In experiments on CrNbO4 (alloy, P42/mnm), the band gap is 2.39 eV (UV-vis diffuse reflectance). With HSE06, we obtain for monoclinic chromium niobate (P2/c, monoclinic) a theoretical energy band gap of 3.50 eV.

With HSE06, we obtain for triclinic MgV4O4(PO4)4 (P-1, triclinic) a theoretical energy band gap of 2.44 eV.

With r²SCAN, we obtain for the (001) surface of Sc4BBi2 (I4/mmm) (7.5 Å film) a theoretical energy band gap of 0.00 eV.

With HSE06, we obtain for rhombohedral Ba3V(BO3)3 (R-3, rhombohedral) a theoretical energy band gap of 3.14 eV.

Experiment gives BiSb3Te6 (alloy, R-3m) a band gap of 0.17 eV (FTIR absorption edge). With GW (G₀W₀@r2SCAN), we obtain for rhombohedral BiSb3Te6 (R3m, rhombohedral) a theoretical energy band gap of 0.56 eV.

Experiment gives RuSbTe (P21/c) a band gap of 0.5 eV (thermal gap, from data above 500 K, resistivity vs temperature). Calculations on arsenopyrite-type RuSbTe (P21/c, monoclinic) with HSE06 yield a theoretical energy band gap of 1.07 eV.

Calculations on Sr3GeN3 (R-3) with HSE06 yield a theoretical energy band gap of 0.79 eV.

With HSE06, we obtain for orthorhombic BNH3F3 (Pbca, orthorhombic) a theoretical energy band gap of 10.09 eV.

With r²SCAN, we obtain for orthorhombic CuCrTaS4 (Imma, orthorhombic) a theoretical energy band gap of 0.00 eV.

In the lab, GaTe (layered, C2/m) shows a band gap of 1.66 eV (300 K). Calculations on orthorhombic gallium telluride (Fmm2, orthorhombic) with HSE06+D3(BJ) yield a theoretical energy band gap of 0.93 eV.

With HSE06, we obtain for the (110) facet of tetragonal ScTiO (P4/nmm, tetragonal) (film thickness 8.9 Å) a theoretical energy band gap of 0.00 eV.

With r²SCAN, we obtain for orthorhombic WMoIr2Co4 (Amm2, orthorhombic) (biaxially strained by +1% in the (001) plane, cell otherwise fixed) a theoretical energy band gap of 0.00 eV.